In experiments on VSe2 (1T trigonal, P-3m1), the bulk modulus is 46.5 GPa (300 K, high-pressure powder x-ray diffraction). Calculations on VSe2 (R-3m) with r²SCAN+rVV10 yield a fractional change in magnetic moment per fractional change in volume of 0.50 and a bulk modulus −V(∂P/∂V) of 32.7 GPa.
Calculations on Co1 Fe1 Ti6 (Amm2) with r²SCAN yield a fractional change in magnetic moment per fractional change in volume of 6.42 and a bulk modulus −V(∂P/∂V) of 113 GPa.
Calculations on Ir6 Mn1 Ru1 (P-6m2) with r²SCAN yield a fractional change in magnetic moment per fractional change in volume of 1.01 and a bulk modulus −V(∂P/∂V) of 325 GPa.
With r²SCAN, we obtain for Fe2 Ge4 Sc3 (P-1) a fractional change in magnetic moment per fractional change in volume of 0.95 and a bulk modulus −V(∂P/∂V) of 97.9 GPa.